Simulation summary

1. AgMg4Pd2Pt [No. 166]: r2SCAN L* 84, CIE a* 7, CIELAB b* 6, CIELAB chroma C* 9
2. B6Ti3V2 [No. 65]: r2SCAN B–B nearest-neighbor distance 1.76 Å, nearest-neighbour V–B distance 2.28 Å, nearest-neighbour Ti–B distance 2.31 Å
3. AgCuIn2S4 [I-42m], interstitial S, in the growth that favours it most: r²SCAN with HSE06 band edges (remark: further charges may be stable) formation energy with the Fermi level at midgap 1.73 eV
4. Br8K3Tl5 [No. 166]: r²SCAN+rVV10 m_e* (DOS) 1.0 m₀, conduction band effective density of states N_c at 300 K 2.7e+19 cm^-3, energy separation to the next conduction band 0.00 eV, m_h 0.42 m₀, effective hole mass for density of states calculations 0.40 m₀, hole effective density of states (Nv) at 300 K 6.3e+18 cm^-3
5. Co3N [P6322], Se substituting for N, 1 in 6: PBEsol+DMFT largest local d moment surviving at long times in the paramagnet 0.558 Bohr magnetons, largest instantaneous d-shell moment m_inst 1.567 Bohr magnetons
6. PtScZnZr [No. 47]: r2SCAN calculated SOC-corrected band gap 0.00 eV
7. O4SiZn2 phase II, temp. 300 K: r2SCAN median phonon mean free path for heat conduction 84 nm, median phonon group velocity (heat-carrying modes) 2.9 km/s, median lifetime of heat-carrying phonons 22 ps
8. NdHfAl2 [Cmcm]: r2SCAN (remark: 4f moments left out; the magnetic order is undecided) maximum local moment m_max 0.40 Bohr magnetons, saturation magnetic polarisation J_s 0.00 T, spin polarization ratio at the Fermi energy (absolute value) 0.00 %, E(lowest non-FM order) − E(FM) -3 meV per magnetic atom
9. R-3m Ti5Al2C3(0001) on Fm-3m MgSe(100): r²SCAN+rVV10 shortest nearest-neighbor distance across the interface 2.70 Å, interface dipole potential 2.17 eV
10. hexagonal Gd2O2S [No. 164]: PBEsol highest spin magnetic moment among all atomic sites 6.777 Bohr magnetons [expt.: ordered moment = 6.78 μB (powder, for Gd, 1.8 K, magnetisation plateau above 12 T)]
11. AgCoO2(0001)/BaAl2O4(0001): r²SCAN+rVV10 ideal work of separation (W_sep) 1.44 J/m², shortest nearest-neighbor distance across the interface 2.03 Å, interface dipole potential 1.64 eV
12. CdCu2GeTe4 [No. 121], uniaxial [001] strain of +1.6%: PBEsol frequency of the lowest Γ-point optical mode (negative values denote imaginary frequencies) 42.42 cm-1
13. As2GeSr5 [No. 15]: r2SCAN formation enthalpy -1.1 eV per atom
14. BaF4GeO [No. 57]: r2SCAN ratio of bulk to shear moduli (K/G) 2.52, longitudinal elastic wave velocity (v_l) 4.48 km/s, transverse acoustic velocity 2.28 km/s, average acoustic velocity 2.56 km/s, Debye temperature T_D 320 K, minimum lattice contribution to the thermal conductivity 0.89 W/mK
15. HgSe2TeZn2 [No. 8]: PET-OMat-S (machine-learned potential) average volume per atom 28 A^3/atom
16. CoMn5 (110) [No. 65], terminated by a half-occupied layer of Mn, with Mn, Mn and Co beneath: r2SCAN work function φ 3.6 eV
17. O6TlUV [No. 5]: r2SCAN calculated minimum direct energy gap 2.46 eV, calculated SOC-corrected band gap 2.07 eV
18. Ni3Sb [No. 194]: PBEsol average volume per atom 12 A^3/atom [expt.: Ni3Sb (Pmmn): volume = 13.02 Å³/atom (diffraction)]
19. AsO6VZn [No. 163], electrons: r²SCAN+SOC (S²σ/τ)_max at T = 300 K 8.2 ×10¹⁰ W/(m K² s), (S²σ/τ)_max at T = 600 K 29 ×10¹⁰ W/(m K² s), (S²σ/τ)_max at T = 900 K 41 ×10¹⁰ W/(m K² s)
20. quartz (O2Si) [No. 154], S(O)–K(i) pair: HSE06 (remark: S_O–K_i(+1) is lower with its parts further apart) binding energy E_b (positive if bound) for E_F = E_v + E_g/2 0.01 eV
21. Ag2S2SnTe2Zn [No. 42]: HSE06+SOC undoped c-axis Seebeck coefficient at 300 K -417 uV/K, undoped c-axis Seebeck coefficient at 600 K -243 uV/K, undoped c-axis Seebeck coefficient at 900 K -203 uV/K
22. Sc2InSe4 [Cmcm], (001) surface, ending in half a plane of InSe over Se: r2SCAN mean in-plane tensile surface stress -1.0 N/m
23. Cl3Cs2FH2 [No. 42], uniaxial [100] strain of -2.4%: M06-SX calculated E_gap 6.2 eV
24. AgGaSe4Sn [No. 82], temp. 600 K: r²SCAN+rVV10 median phonon mean free path for heat conduction 29 nm, median phonon group velocity (heat-carrying modes) 1.6 km/s, median lifetime of heat-carrying phonons 16 ps
25. Li2B4O7 [I41cd], at 600 K: r2SCAN a-axis lattice thermal conductivity 2.4 W/mK, lattice contribution to the b-axis thermal conductivity 2.4 W/mK, phonon thermal conductivity parallel to c 1.6 W/mK
26. a-Ga-In-Zn-O (cation ratio Ga:In:Zn = 68:25:7): r²SCAN+rVV10 (remark: a learned potential made the glass) average Z*(Ga) 2.94 e, average Z*(In) 3.22 e, average Z*(O) -2.01 e, average Z*(Zn) 2.16 e
27. Cu4RhSc5 [No. 123]: r2SCAN bulk modulus 104 GPa
28. KNbO3 [No. 15]: PBEsol calculated density 3.40 g/cm³, signed distance to the hull of all other phases (positive above) 48 meV per atom [expt.: KNbO3 (orthorhombic, Amm2): density = 4.617 g/cm³]
29. LaSn3(100)/AgInO2(01-12): r²SCAN+rVV10 (remark: this method failed a lab check: work of separation) ideal work of separation (W_sep) 1.38 J/m²
30. Co2S3Se3V2 [No. 6], (1+1) SL: PBEsol+DMFT largest local d moment surviving at long times in the paramagnet 0.660 Bohr magnetons, largest instantaneous d-shell moment m_inst 1.955 Bohr magnetons, quasiparticle mass enhancement factor m*/m_b 1.538
31. CuPPd [No. 216]: r2SCAN Pd 4d PDOS at E_F (states/eV/Pd atom) 0.44, Cu 3d PDOS at E_F (states/eV/Cu atom) 0.19, P 3p PDOS at E_F (states/eV/P atom) 0.59
32. AgAuO2Sn [No. 15]: MACE-MPA-0 (machine-learned potential) formation enthalpy -0.7 eV per atom